Simulation summary

InAl4SbAs4 (Imm2), +1% biaxial strain in the (001) plane by AM05 -> volume per atom 25.5 Å^3/atom
Cs4TlI4Cl (I4) by GGA-PBEsol -> volume per atom 50.6 Å^3/atom
C12H18CdN2O6 (C2/c) by r2SCAN+rVV10 -> volume per atom 8.4 Å^3/atom
MgAg2GeTe4 (Ama2) by PET-OMAD-S (machine-learned potential) -> volume per atom 31.2 Å^3/atom
BaLi2Se2 (I4/mmm) by r²SCAN -> volume per atom 23.1 Å^3/atom
CoIr2 (Immm) by r²SCAN -> volume per atom 13.2 Å^3/atom
Ba2V2Se2OF2 (I4/mmm), +0.75% uniaxial strain along [100] by r2SCAN+D3(BJ) (remark: not the ground state) -> volume per atom 19.1 Å^3/atom
LaAuSb2 (P4/nmm) by r2SCAN+rVV10 -> volume per atom 26.1 Å^3/atom; vs experimental value: volume 25.66 Å³/atom (diffraction)
RhPd3Zn4 (P4/mmm) by vdW-DF-C09 -> volume per atom 13.5 Å^3/atom
Hf3SiC (Cmcm), -1.6% biaxial strain in the (001) plane by GGA-PBEsol -> volume per atom 15.8 Å^3/atom
Hg2Ge2Sb3P (C2) by MACE-MPA-0 (machine-learned potential) -> volume per atom 29.9 Å^3/atom
Co8Pt16BP3 (Pmm2) by r²SCAN -> volume per atom 14.2 Å^3/atom